First-principles data

crystal  space group  case  theory  remark  result  expt.
rhombohedral Cu1 In4 Pt2  R3̄m, no. 166  -  r2SCAN  -  reflectance dip wavelength 440 nm; reflectivity at the dip 51 %  -
monoclinic O5 Pu1 Sc1  C2/c, no. 15  -  r2SCAN shifted to the HSE06 gap  -  direct absorption edge (α = 1 μm⁻¹) 2.97 eV; calculated blueshift of the absorption onset from the bandgap 0.09 eV; direct absorption edge (α = 10 μm⁻¹) 3.16 eV; α at 589 nm (direct transitions only) 0.00 per μm; maximum theoretical PV efficiency for a 0.5-micrometer-thick absorber (direct absorption only) 4.8 %  -
hexagonal Ca1 In1 La1  P6₃/mmc, no. 194  -  r2SCAN  -  mean Bader effective charge Q_B of Ca 1.20 e; mean Bader effective charge Q_B of La 1.07 e; mean Bader effective charge Q_B of In -2.27 e  -
tetragonal Cl2 F1 Fe1 K1  P4/mmm, no. 123  -  r2SCAN+U  -  principal EFG component V_zz at the K site 0.17 ×10²¹ V/m²; asymmetry parameter η of the K EFG tensor 0.00; magnitude of C_Q(K) 0.248 MHz; position of the highest-frequency peak in the potassium NQR spectrum 0.124 MHz; principal EFG component V_zz at the Fe site 14.2 ×10²¹ V/m²; asymmetry parameter η of the Fe EFG tensor 0.00  -
I4/mmm Ca4P2O(101) on F-43m InP(100), fit 2  -  -  r2SCAN+rVV10  -  ideal work of separation 1.22 J/m2; shortest nearest-neighbor distance across the interface 2.50 angstrom; interface dipole -1.71 eV  -
triclinic In2 O3 S3 Si2  P1, no. 1  +1% uniaxial strain along [001]  PBEsol  -  calculated E_g 1.61 eV  -
Tm2Au2Sn  P42/mnm  -  r2SCAN  -  single-crystal elastic constant C11 142 GPa; single-crystal elastic constant C12 86.2 GPa; single-crystal elastic constant C13 67.6 GPa; single-crystal elastic constant C33 132 GPa; single-crystal elastic constant C44 52.2 GPa; single-crystal elastic constant C66 47.9 GPa  -
hexagonal Cr1 Ir6 Mo1  P6̄m2, no. 187  -  r2SCAN  -  Curie temp. 401 K; mean-field critical temperature 576 K; paramagnetic Curie temperature θ_p 576 K; magnon bandwidth W 424 meV  -
monoclinic S2 Se2 Sn3  C2/m, no. 12  -  r2SCAN with spin–orbit coupling  The undoped crystal's own electrons and holes change the coefficient by 10 μV/K or more up to 10¹⁸ per cm³ at 600 K and up to 10¹⁹ at 900 K, and the second set's often at heavier doping and lower temperature too. Those values, of which some even have their sign reversed, hang on the gap, and on giving electrons and holes the same relaxation time. r2SCAN usually makes a gap too narrow. HSE06 gives these bands a gap of 0.94 eV  smallest principal value of intrinsic σ/τ at 300 K 1e-05 ×10¹⁸ per Ω m s; smallest principal value of intrinsic σ/τ at 600 K 0.0095 ×10¹⁸ per Ω m s; smallest principal value of intrinsic σ/τ at 900 K 0.11 ×10¹⁸ per Ω m s  -
BaCa2LaPd  P4/mmm  -  r2SCAN  -  interband part of Im ε(ω) at a photon energy of 3 eV 4.7; interband part of Im ε(ω) at a photon energy of 5 eV 3.1  -
famatinite-type In₀.₂₅Ga₀.₇₅N  -  -  HISS  -  calculated E_g 2.96 eV  In0.25Ga0.75N (alloy, wurtzite, P63mc): band gap 2.71 eV (film, spectroscopic ellipsometry)
zinc-blende ZnS  F4̄3m, no. 216  missing S atom adjacent to a missing S atom  r2SCAN  -  metastable (+4/+3) CTL above the VBM 0.38 eV; metastable (+3/+2) CTL above the VBM -0.06 eV; metastable (+2/+1) CTL above the VBM 1.64 eV; metastable (+1/0) CTL above the VBM 0.72 eV; metastable (0/-1) CTL above the VBM 2.43 eV; metastable (-1/-2) CTL above the VBM 2.21 eV  -
tetragonal Al3 Cu1 Pt4 Sr2  P4̄m2, no. 115  -  r2SCAN  -  magnitude of C_Q(Cu) 2.49 MHz; position of the highest-frequency peak in the copper NQR spectrum 1.24 MHz  -
cubic Al16 Rh7 Sc6  Fm3̄m, no. 225  -  r2SCAN  -  Sc 3d partial density of states at the Fermi level per eV per Sc atom 1.09; Rh 4d partial density of states at the Fermi level per eV per Rh atom 0.33; Al 3p partial density of states at the Fermi level per eV per Al atom 0.22  -
cubic Mg1 Pt4 Y1  F4̄3m, no. 216  -  r2SCAN  -  Y 4d partial density of states at the Fermi level per eV per Y atom 0.23; Pt 5d partial density of states at the Fermi level per eV per Pt atom 0.33  -
ZrSi2-type HfGe₂  -  -  MS2  -  electronic DOS in a window of about ±0.4 eV centered on the Fermi energy 0.300 states/eV per atom  -